Simulation summary

tetragonal PbCa3S4 (space group P4/mmm, no. 123) (at 4 GPa) was studied in r2SCAN meta-GGA, where its computed electronic band gap equals 1.31 eV. Within HSE06 hybrid DFT, monoclinic HgAg2Se2 (space group C2/m, no. 12) is found to have a computed electronic band gap of 1.20 eV. monoclinic NiCuNa2F6 (space group P21/c, no. 14) was studied in HSE06 hybrid DFT, where its computed electronic band gap equals 4.27 eV. Within r2SCAN+rVV10, orthorhombic AuBaP (space group Cmcm, no. 63) is found to have a computed electronic band gap of 0.00 eV. triclinic InAu4Pd (space group P-1, no. 2) was studied in HSE06 hybrid DFT, where its computed electronic band gap equals 0.00 eV. Within r2SCAN meta-GGA, trigonal CoCs2S2F (space group P-3m1, no. 164) (+0.75% uniaxial strain along [0001]) is found to have a computed electronic band gap of 1.34 eV. Within HSE06 hybrid DFT, CrCo2Ir2ZnGa2 (space group P4mm) is found to have a computed electronic band gap of 0.00 eV. tetragonal CuMn2Ge (space group P4/mmm, no. 123) (spins up-up-down-down) was studied in DFT (PBEsol), where its computed electronic band gap equals 0.00 eV. Within HSE06 hybrid DFT, monoclinic PuTbNa2Te4 (space group P2/m, no. 10) (remark: 4f levels left out) is found to have a computed electronic band gap of 1.75 eV. monoclinic Nd2(HPO3)3·H2O (space group P21/c, no. 14) was studied in HSE06 hybrid DFT (remark: 4f levels left out), where its computed electronic band gap equals 7.48 eV. monoclinic CdAsBr (space group P21/m, no. 11) was studied in HSE06 hybrid DFT, where its computed electronic band gap equals 0.87 eV. orthorhombic VK4P2S9 (space group Pna21, no. 33) was studied in r2SCAN+rVV10, where its computed electronic band gap equals 1.46 eV. Within HSEsol, BeZn6Te7 (space group R3) is found to have a computed electronic band gap of 2.53 eV. YAu2ZnAl2 (space group P-3m1) was studied in r2SCAN meta-GGA, where its computed electronic band gap equals 0.00 eV. monoclinic W2MoCa4SeO16 (space group P2, no. 3) was studied in HSE12s, where its computed electronic band gap equals 5.31 eV. InGeO2N (space group C2/m) was studied in HSE06 hybrid DFT, where its computed electronic band gap equals 1.52 eV. CaCoNiGe2 (space group I-4m2) was studied in r2SCAN meta-GGA, where its computed electronic band gap equals 0.00 eV. Within HSE06 hybrid DFT, orthorhombic Zn5Rb2Sb4 (space group Cmcm, no. 63) is found to have a computed electronic band gap of 0.12 eV. Within r2SCAN meta-GGA, orthorhombic NbUO5 (space group Pbcm, no. 57) is found to have a computed electronic band gap of 1.05 eV. Within HSE06 hybrid DFT, monoclinic palladium sulfate (PdSO4) (space group C2/c, no. 15) is found to have a computed electronic band gap of 3.16 eV. Measurements on unstrained SnHgCu2S4 (I-42m) find an optical gap of 0.9 eV (at an unstated temperature). tetragonal SnHgCu2S4 (space group I-42m, no. 121) (-1.5% biaxial strain in the (001) plane) was studied in r2SCANh, where its computed electronic band gap equals 0.64 eV. Within DFT (PBEsol), monoclinic BiSc4Te4 (space group C2/m, no. 12) is found to have a computed electronic band gap of 0.00 eV. ZrTa3Al2 (space group Fmm2) (on the lattice of ZrTa3Ga2) was studied in r2SCAN meta-GGA, where its computed electronic band gap equals 0.00 eV. Ni3PtSi4 (space group P21/m) was studied in r2SCAN meta-GGA, where its computed electronic band gap equals 0.00 eV.